{"formula": "hexagonal CrSi2", "case": "under biaxial strain of -0.5% in the (0001) plane", "xc": "PBEsol", "min. optical phonon freq. at Γ (imag. as negative) [cm^-1]": 206.5, "κl,avg (300 K) [W/(m·K)]": 26.86, "in-plane (⊥ c) lattice thermal conductivity at 300 K [W/(m·K)]": 24.79, "phonon thermal conductivity along the c-axis at 300 K [W/(m·K)]": 31.00, "average κL at 300 K (isotopically pure) [W/(m·K)]": 28.52, "observed": "unstrained CrSi2 (P6222): thermal conductivity 10.6 W/(m K) (293 K), thermal conductivity 10.5 W/(m K) (single crystal, in the basal plane, 300 K, less the electrons' part), thermal conductivity 14.5 W/(m K) (single crystal, along c, 300 K, less the electrons' part)"}
{"formula": "Mg2Sb2O7", "sg": "C2/m", "xc": "r²SCAN", "min. optical phonon freq. at Γ (imag. as negative) [cm^-1]": 63.34}